First-principles data

Task: estimate the r2SCAN result for Pd6CuAg in P4/mmm.
Answer: formation energy -0.04 eV/atom

Q: What does CHGNet 0.3.0 (machine-learned potential) give for Cu (copper)?
A: The volume is 11.8 Å³/atom.
As measured, it has a volume of 11.83 Å³/atom (diffraction).

Q: What does r2SCAN+rVV10 give for P-4m2 InGaSb2(100) [zincblende (110)] on P-4m2 AlInP2(112) [zincblende (110)]?
A: The work of separation is 0.83 J/m², the shortest distance across is 2.30 Å and the interface dipole is -0.45 eV.

Q: What does r2SCAN give for Mg2Cu4Al3 in Cmce?
A: The width of hyperbolic range is 0.00 eV and the mean interband ε2 from 800 to 2500 nm is 47.

Q: What does r2SCAN give for HfZrZnAl in I-4m2?
A: The states at the Fermi level is 0.72 per eV per atom.

Q: What does r2SCAN+rVV10 give for Rb2H2Se in C2/c?
A: The hole mass (at 2° from a) is 4.3 m_e, the hole mass (along b) is 4.7 m_e and the hole mass (at 2° from the normal to the ab plane) is 5.6 m_e.

Task: estimate the r2SCAN+rVV10 result for FrAcSe2 in R-3m.
Answer: formation energy -2.06 eV/atom

Task: estimate the the study of doping limits (r2SCAN+rVV10, against HSE06's band edges) result for NaInTe2 in R-3m.
Answer: p-type doping limit above the valence-band top 0.41 eV and n-type doping limit below the conduction-band bottom -0.55 eV

Task: estimate the r2SCAN result for PbLa2O2 in I4/mmm.
Answer: bulk modulus 54 GPa

Q: What does r2SCAN+rVV10 give for TlInCl2 in Amm2?
A: The electron density of states mass is 0.71 m_e, the effective density of conduction states at 300 K is 1.5e+19 per cm³, the distance to the next conduction band is 0.96 eV, the hole mass is 0.45 m_e, the hole density of states mass is 0.95 m_e and the effective density of valence states at 300 K is 2.3e+19 per cm³.

Q: What does r2SCAN+rVV10 give for ordered MnSe1.5S0.5 in Pm?
A: The mean Bader basin volume (Mn) is 9.9 Å³, the mean Bader basin volume (Se) is 25.9 Å³ and the mean Bader basin volume (S) is 23.9 Å³.

Task: estimate the r2SCAN+rVV10 with HSE06 band edges result for the F-43m GaSb (110)/Pca2_1 HfO2 (110) heterojunction.
Answer: valence offset (film less substrate) 4.57 eV and conduction offset (film less substrate) -0.857 eV

Task: estimate the PET-OMAD-S (machine-learned potential) result for Al3P2As in Imm2 (remark: without LO-TO splitting).
Answer: highest zone-center phonon frequency 428 cm-1

Task: estimate the rVV10 result for Ga2Se5 in C2/m.
Answer: bulk modulus 24 GPa

Task: estimate the r2SCAN+rVV10 result for NbSe2Br2 in P-1.
Answer: density 5.23 g/cm³, energy above competing phases -17 meV/atom and cohesive energy 3.93 eV/atom

Q: What does PBEsol give for TiRu2Al3 in Pm?
A: The bulk modulus is 150 GPa.

Q: What does SCAN+rVV10 give for AlBiSe2 in C2/c (at the lattice parameters of AlBiS2)?
A: The density of states within about 0.4 eV of the Fermi level is 0.112 states/eV per atom.

Q: What does HSE06 give for S-site N (N(S)) in ordered SiSe1.5S0.5 in Cm (remark: further charges may be stable)?
A: The transition level above valence band (0/-1) is 0.88 eV and the transition level below conduction band (0/-1) is 2.01 eV.

Task: estimate the r2SCAN result for the (001) face of ZrMn4Si2 in P4_2/mnm.
Answer: work function 4.11 eV

Task: estimate the WC result for the (10-11) face of AlB2-type zirconium boride (film 12.9 angstroms in thickness) (remark: doubtful: it includes the strain energy of another functional's geometry).
Answer: surface energy 3.12 J/m2

Task: estimate the r2SCAN result for SrCaZnP2 in Cmc2_1 (evaluated at temperature T = 600 K).
Answer: lattice thermal conductivity (a) 2.1 W/(m K), lattice thermal conductivity (b) 0.61 W/(m K) and lattice thermal conductivity (c) 1.0 W/(m K)

Q: What does r2SCAN give for the (102) surface of BaBS3 in P21/c?
A: The surface energy is 0.31 J/m2.

Q: What does r2SCAN give for the (111) face of La4MgIr in F-43m (top layer 3 La, then Mg, 3 La and 3 Ir and, on the other side, top layer 3 La, then Mg3Ir)?
A: The mean surface energy is 0.82 J/m² and the mean tensile surface stress averaged over directions is 0.7 N/m.

Task: estimate the PBEsol result for Y3PSb2 in P-3m1.
Answer: elastic constant C33 113.2 GPa, elastic constant C44 63.74 GPa, Poisson's ratio (Hill average) 0.258, longitudinal speed of sound in a polycrystal 4.765 km/s, transverse speed of sound in a polycrystal 2.720 km/s and elastic Debye temperature 303.0 K

Task: estimate the r2SCAN+rVV10 result for RaLaBr4 in C2/c.
Answer: permittivity at 633 nm (ε1) 2.5 and permittivity at 633 nm (ε2) 2.0

Q: What does r2SCAN + spin-orbit coupling give for conduction electrons in Ba4In6O13 in Iba2 (remark: The undoped crystal's own electrons and holes change the coefficient by 10 μV/K or more up to 10¹⁸ per cm³ at 900 K, and the second set's often at heavier doping and lower temperature too. Those values hang on the gap, and on giving electrons and holes the same relaxation time. r2SCAN usually makes a gap too narrow. HSE06 gives these bands a gap of 1.65 eV)?
A: The Seebeck coefficient at 900 K (doping 1e+18 per cm³) is -456 μV/K, the Seebeck coefficient at 900 K (doping 1e+19 per cm³) is -284 μV/K and the Seebeck coefficient at 900 K (doping 1e+20 per cm³) is -117 μV/K.

Q: What does r2SCAN give for Ba2Zn3In2 in C2/m?
A: The formation energy is -0.34 eV/atom.

Task: estimate the r2SCAN result for dilute-limit Au incorporation in HfMn6Sn6 in P6/mmm (remark: it replaces Sn; with a chemical potential of 0.0 eV for the replaced atom).
Answer: heat of solution from its element -0.01 eV

Q: What does HSE06 give for Ba3GeO5 in I4/mcm?
A: The calculated least direct gap is 4.55 eV and the calculated band gap with spin-orbit coupling is 4.53 eV.

Task: estimate the HSE06 result for FrBi2Cl7 in Cmmm.
Answer: calculated band gap 2.57 eV

Q: What does r2SCAN give for CaCo2Ga5 in Immm?
A: The plasma frequency is 4.11 eV, the rms Fermi velocity is 4.29 ×10⁵ m/s, the resistivity times mean free path is 13.0 ×10⁻¹⁶ Ω m², the lowest plasma frequency is 3.70 eV, the highest plasma frequency is 4.76 eV and the resistivity times mean free path along best axis is 10.2 ×10⁻¹⁶ Ω m².

Task: estimate the r2SCAN result for CaMgPd2Ge2 in P-3m1.
Answer: plasma frequency 5.58 eV, rms Fermi velocity 7.16 ×10⁵ m/s, resistivity times mean free path 12.1 ×10⁻¹⁶ Ω m², lowest plasma frequency 2.88 eV, highest plasma frequency 6.53 eV and resistivity times mean free path along best axis 9.21 ×10⁻¹⁶ Ω m²